Computed values

Li₂CaGeO₄ (lithium calcium germanate) (space group No. 121), lithium-on-germanium antisite (LiGe)
functional: HSE06
ε(3+/2+) − E_v: 0.72 eV
E_c − ε(3+/2+): 5.45 eV
ε(0/-) − E_v: 1.73 eV
E_c − ε(0/-): 4.44 eV
ε(-/3-) − E_v: 3.16 eV
E_c − ε(-/3-): 3.02 eV

CeRu4Sb12 (space group Im-3)
functional: r2SCAN
C11: 210 GPa
C12: 50.0 GPa
C44: 48.4 GPa
experiment: C11 155 GPa (filled skutterudite, single crystal, 4.2 K, ultrasonic phase comparison)

Y₅Ir₂Ag (space group No. 140)
functional: r2SCAN
spectral reflectance R(λ) at 450 nm: 52 %
spectral reflectance R(λ) at 550 nm: 55 %
spectral reflectance R(λ) at 633 nm: 58 %
spectral reflectance R(λ) at 650 nm: 59 %

KLaFe12O20 (space group F23)
functional: r2SCAN+U
total magnetic moment per atom: 0.00 μ_B/atom

ZnGaON (space group No. 26)
functional: r2SCAN
upper limit of the phonon spectrum: 779 cm-1
maximum longitudinal phonon frequency at the Gamma point: 779 cm-1
phonon band centre: 365 cm-1
Debye temperature θ_D from the average phonon frequency: 700 K
largest phonon DOS gap: 13 cm-1
ZPE: 67.9 meV/atom

Al₂SSe₂ (space group No. 109), 1 GPa
functional: TM
electron band mass: 0.39 m_e

Sb2SeS2 (space group R-3m)
functional: r2SCAN+rVV10
band gap pressure coefficient: -139 meV/GPa
theoretical change in band gap per unit volumetric strain: 4.39 eV
theoretical volume deformation potential of the minimum direct band gap: 4.39 eV
bulk modulus of elasticity: 31.6 GPa

LiSbSe₂ (space group No. 227)
functional: r2SCAN+rVV10
bulk elastic modulus: 45 GPa

C₄H₉FeN₂O₂S (space group No. 12)
functional: r2SCAN+rVV10
⟨q_Bader⟩(N): 0.04 e
⟨q_Bader⟩(H): 0.02 e
⟨q_Bader⟩(Fe): 1.01 e
⟨q_Bader⟩(C): -0.01 e
⟨q_Bader⟩(O): -0.44 e
⟨q_Bader⟩(S): -0.36 e

Ti2VZn (space group P4/mmm)
functional: r2SCAN
absorptive part of the interband relative permittivity at 3 eV: 18
absorptive part of the interband relative permittivity at 5 eV: 7.3

TlAlPAs (space group No. 115)
functional: DSH
theoretical smallest direct gap: 0.886 eV

Ba₃Pt₂Zn₂ (space group No. 71)
functional: r2SCAN
optical absorption per unit volume of a small spherical particle in water between 400 and 700 nm: 24 μm²/μm³
optical absorption per unit volume of a small spherical particle in water between 700 and 1350 nm: 8.0 μm²/μm³

SrCaMgBi₂ (space group No. 36)
functional: r2SCAN and r2SCAN+rVV10
remark: signs depend on the cell's orientation
Pockels coefficient r33: 2.56 pm/V
Pockels coefficient r23: -1.56 pm/V
Pockels coefficient r51: 1.08 pm/V
Pockels coefficient r42: -0.76 pm/V
Pockels coefficient r13: 0.14 pm/V

Ca3As2P (space group P-62m), electrons
functional: r2SCAN + SOC
remark: The undoped crystal's own electrons and holes change the coefficient by 10 μV/K or more up to 10¹⁹ per cm³ at 300 K, up to 10¹⁹ at 600 K and up to 10²⁰ at 900 K, and the second set's often at heavier doping and lower temperature too. Those values hang on the gap, and on giving electrons and holes the same relaxation time. r2SCAN usually makes a gap too narrow. HSE06 gives these bands a gap of 0.37 eV
thermoelectric power (TEP) at 900 K with doping of 1e+18 per cubic centimetre: -155 μV/K
thermoelectric power (TEP) at 900 K with doping of 1e+19 per cubic centimetre: -169 μV/K
thermoelectric power (TEP) at 900 K with doping of 1e+20 per cubic centimetre: -202 μV/K
thermoelectric power (TEP) at 900 K with doping of 1e+21 per cubic centimetre: -77 μV/K

SrPdBi (space group No. 194)
functional: r2SCAN+rVV10
principal component of the electric field gradient at the strontium site: -0.83 ×10²¹ V/m²
electric field gradient asymmetry η at the strontium nucleus: 0.00
magnitude of e²qQ/h at the Sr site: 6.11 MHz
highest-frequency Sr NQR line: 1.02 MHz
principal component of the electric field gradient at the palladium site: 3.74 ×10²¹ V/m²
electric field gradient asymmetry η at the palladium nucleus: 0.00

PdSiF6 (space group R-3), at 300 K
functional: r2SCAN
median mean free path of heat-carrying phonons: 49 nm
median phonon group velocity (heat-carrying modes): 3.5 km s⁻¹
median τ of heat-carrying phonons: 14 ps

Cu₂MgGeTe₄ (space group No. 121), T = 300 K
functional: r2SCAN+rVV10
median mean free path of heat-carrying phonons: 95 nm
median phonon group velocity (heat-carrying modes): 1.8 km s⁻¹
median τ of heat-carrying phonons: 51 ps

tetragonal strontium hafnium oxide, under biaxial strain of +1.5% in the (110) plane, other dimensions fixed
functional: r2SCAN
wavenumber of the lowest-lying optical phonon at the Brillouin zone centre (negative if imaginary): -68.14 cm-1
orientationally averaged electronic relative permittivity ε_r,∞: 4.078
static refractive index n(0) averaged over directions: 2.019

CaCuO₂ (space group No. 62)
functional: r2SCAN+U
total magnetic moment per atom: 0.00 μ_B/atom

Cr₂VO₅ (space group No. 141)
functional: r2SCAN+U
m_h* (ab plane): 0.89 m_e
hole effective mass along c: 1.8 m_e

Ba2WInO6 (space group Fm-3m), on the lattice of Ba2WAlO6
functional: PET-MAD-S 1.6 (machine-learned potential)
polycrystalline longitudinal sound velocity: 6.979 km s⁻¹
polycrystalline transverse sound velocity: 3.717 km s⁻¹
elastic Debye temperature θ_D: 534.0 K

ordered In₀.₅Al₁.₅NAs (space group No. 8), 6 GPa
functional: PBEsol
DOS near E_F (about ±0.2 eV): 0.076 states/eV per atom

Cu₂CdSnSe₂S₂ (space group No. 5), T = 300 K
functional: r2SCAN
frequency at 50% cumulative lattice thermal conductivity: 27 cm-1
frequency at 90% cumulative lattice thermal conductivity: 56 cm-1

HfIr₂Au (space group No. 123)
functional: r2SCAN
electric field gradient asymmetry η at the hafnium nucleus: 0.00